1. LaAg3Au (Imm2): HSE06 hybrid DFT calculated electronic band gap 0.00 eV
2. BaZnCm2S5 (#140): r2SCAN meta-GGA calculated electronic band gap 1.82 eV
3. Co2ZrSi2 (I4/mmm), +1.5% biaxial strain in the (100) plane: HSE06 hybrid DFT calculated electronic band gap 0.00 eV
4. MgCdSn2Sb4 (I-4): B3PW91 calculated electronic band gap 0.80 eV
5. RbMo6Se7 (#148): HSE06 hybrid DFT calculated electronic band gap 0.00 eV
6. KAsHf2O6 (#38), at a pressure of 6 GPa: PBE0@PBE calculated electronic band gap 5.85 eV
7. NaScSi (#129): HSE06 hybrid DFT calculated electronic band gap 0.99 eV
8. SrInCuS3 (#63): HSE06 hybrid DFT calculated electronic band gap 1.61 eV
9. hexagonal barium metatitanate: G0W0 with spin-orbit coupling calculated electronic band gap 3.54 eV; vs lab value: BaTiO3 (perovskite, P4mm): band gap = 3.3 eV (approximate)
10. WC-type niobium(III) nitride, shear strain of +1.5% between the [11-20] and [1-100] directions: DFT (PBEsol) calculated electronic band gap 0.00 eV; vs lab value: unstrained NbN (Fm-3m): band gap = 0 eV (a metal, no gap)
11. Ni5AsTe2 (#139): HSE06+D3(BJ) calculated electronic band gap 0.00 eV
12. Ta2O4.667Se0.333 (#15), chemically disordered alloy: HSE06 hybrid DFT (remark: The cell didn't keep the structure that is given, since its atoms moved up to 0.9 Å from their sites, so its values are those of a distorted form) calculated electronic band gap 1.99 eV
13. ordered Hf0.25Ti0.75 (#123): HSE06 hybrid DFT calculated electronic band gap 0.00 eV
14. InRhF6 (#12), 2D slab, 1-layer-thick film: HSE12 calculated electronic band gap 4.73 eV
15. 2H-CuAlO2 (P63/mmc), +0.8% uniaxial strain along [11-20]: r2SCAN+D3(BJ) calculated electronic band gap 2.24 eV
16. Zr2Hf2C3N (R-3m): HSE06 hybrid DFT calculated electronic band gap 0.00 eV
17. ordered In0.5Ga0.5S0.5Se0.5 (#156), -1.5% (0001) biaxial strain: CAM-B3LYP calculated electronic band gap 4.25 eV
18. RuSbAs (#14): HSE06 hybrid DFT calculated electronic band gap 0.73 eV
19. YAlTe2 (Pm): HSE06 hybrid DFT calculated electronic band gap 0.29 eV
20. BaAu2Sn2 (#139), at the lattice parameters of BaAu2Ga2: HSE06 hybrid DFT calculated electronic band gap 0.00 eV
21. Hf2PtS5Se (#156), ε = +2% along [1-100], all other strain components zero: DFT-LDA calculated electronic band gap 0.43 eV
22. K2LiGaAs2 (#64): HSE06 hybrid DFT calculated electronic band gap 1.50 eV
23. ordered KSr0.5Ca0.5F3 (#14): r2SCAN meta-GGA calculated electronic band gap 7.38 eV
24. Cd2Mn2SSe3 (P1), +1.2% uniaxial strain along [001]: r2SCAN meta-GGA calculated electronic band gap 1.73 eV
25. Ti2SeS (P-6m2), 4 + 4 superlattice: r2SCAN meta-GGA calculated electronic band gap 0.00 eV
26. Sn2ZrPbO6 (#99): QSGW calculated electronic band gap 3.60 eV
27. ordered Mg0.5Zn0.5Pd3 (#123): r2SCAN meta-GGA calculated electronic band gap 0.00 eV
28. Nb2PtCo3 (R-3m), +2% uniaxial strain along [1-100]: DFT (PBEsol) calculated electronic band gap 0.00 eV
29. Mn3WO6 (#148): HSE06 hybrid DFT calculated electronic band gap 2.70 eV
30. ordered GeSe0.5S0.5 (#26): HSE06 hybrid DFT calculated electronic band gap 1.38 eV; vs lab value: GeSe0.5S0.5 (alloy, Pnma): band gap = 1.28 eV (optical absorption)
31. ordered SrIn0.5Ga1.5 (#8): r2SCAN meta-GGA calculated electronic band gap 0.00 eV
32. SrMgZnGe2(100) (#119), film thickness 10.9 Å: r2SCAN meta-GGA calculated electronic band gap 0.00 eV